First-principles data

formula  space group  case  functional  remark  result  measured
VSe  P6_3/mmc  ε = +2.4% along [1-100], all other strain components zero  HSE06  not the ground state  largest on-site spin moment 2.744 μB  -
YMoO3  Pnma  -  MS-PBEl  not the ground state  largest on-site spin moment 2.436 μB  -
CsMnBr3  P6_3/mmc  -  LDA+SOC  not the ground state  largest on-site spin moment 4.334 μB; highest atom-resolved orbital moment m_L in absolute value 0.015 μB  ordered moment = 3.3 μB (for Mn, neutron diffraction)
GdSiO  C2/m  -  PBEsol  -  largest on-site spin moment 6.724 μB  -
AlVCl4I2  C2/m  -  rVV10  -  largest on-site spin moment 1.835 μB  -
Cs2MoF5  P4/mmm  under biaxial strain of +0.75% in the (001) plane  PBEsol  not the ground state  largest on-site spin moment 1.868 μB; E_strain 0.282 meV/atom; average in-plane stress (σ_xx + σ_yy)/2 (tensile > 0) 0.264 GPa  -
K2MoOCl5  I4mm  -  HLE17  -  largest on-site spin moment 0.983 μB  -
Ti2NbTe4  C2/m  -  HSE06  -  largest on-site spin moment 1.036 μB  -
FeTa2S6  C2/m  sheet, 2 layers  HSE06  -  largest on-site spin moment 2.526 μB  -
Ni2SiO4  Fd-3m  ε = -1.5% along [111], all other strain components zero  HSE06  -  largest on-site spin moment 1.710 μB; E_strain 2.620 meV/atom; σ_uniaxial (tensile > 0) -5.700 GPa  unstrained Ni2SiO4 (Pnma): ordered moment = 2.03 μB (for Ni, 2 K, neutron powder diffraction)